{"formula": "berthierite (FeSb2S4)", "xc": "r2SCAN", "formation energy from the elements [eV per atom]": -0.34, "measured": "formation enthalpy -256.2 kJ/mol (298.15 K, critical compilation of equilibrium and calorimetric data)"}
{"formula": "CsYbTe4", "sg": "P4/nbm", "xc": "r2SCAN+rVV10", "N(E_F) [per eV per atom]": 0.58}
{"formula": "Fe6TeO12", "sg": "R-3", "case": "(10-11) surface", "xc": "r2SCAN", "specific surface energy [J/m2]": 0.84}
{"formula": "TaVCN", "sg": "P-3m1", "xc": "GAM", "formation energy from the elements [eV per atom]": 0.04}
{"formula": "RuIr8", "sg": "I4/mmm", "case": "-3% uniaxial strain along [100]", "xc": "PBEsol+DMFT", "largest long-lived d-shell local moment in the paramagnetic state [Bohr magnetons]": 0.090, "maximum short-time (τ = 0) d-shell moment [Bohr magnetons]": 1.564, "quasiparticle mass renormalization": 1.026}
{"formula": "P2TeO7", "sg": "P-1", "case": "T/K = 600", "xc": "r2SCAN+rVV10", "median free path ℓ of the phonons that carry heat [nm]": 2.8, "median group speed of heat-conducting phonon modes [km s⁻¹]": 2.4, "median phonon scattering time for heat-carrying modes [ps]": 1.3}
{"formula": "sodium germanate", "sg": "Cmc21", "xc": "MACE-MPA-0 (machine-learned potential)", "mean atomic volume [Å^3/atom]": 14.5, "measured": "volume 13.83 Å³/atom (diffraction)"}
{"formula": "Ca3As2O6", "sg": "P21/c", "case": "(010) surface", "xc": "r2SCAN", "specific surface energy [J/m2]": 0.41}